Experimentally, LiTaO3 (rhombohedral, R3c) has a formation enthalpy of -1416 kJ/mol (powder, 298 K, oxide melt solution calorimetry with thermochemical cycle). When paraelectric lithium tantalate is calculated with r2SCAN+U, the formation energy is -3.0 eV/atom.

We ran r2SCANh on Cr2AlC MAX phase (P63/mmc) and found that its spin moment of Cr is 1.74 μB and its spin moment of C is 0.16 μB.

We ran r2SCAN+rVV10 on Ga3AsTe3 (Pmn21) and found that its mean electron effective mass is 0.23 m_e.

When monolayer MgAl2Se4 stacked on monolayer HgI2 is calculated with r2SCAN+rVV10, the binding energy is 8.87 meV/Å², the spacing is 3.714 Å and the interface dipole is -0.052 eV.